First-principles data

| Formula | Space group | Method | Volume per atom [Å^3/atom] | experimental value |
|---|---|---|---|---|
| rock-salt NaF | Fm-3m | PET-MAD-S 1.6+D3(BJ) (machine-learned potential) | 11.9 | volume = 12.49 Å³/atom (341 K, diffraction) |
| TaSn2 | Fddd | r²SCAN | 22.4 | volume = 22.04 Å³/atom (diffraction) |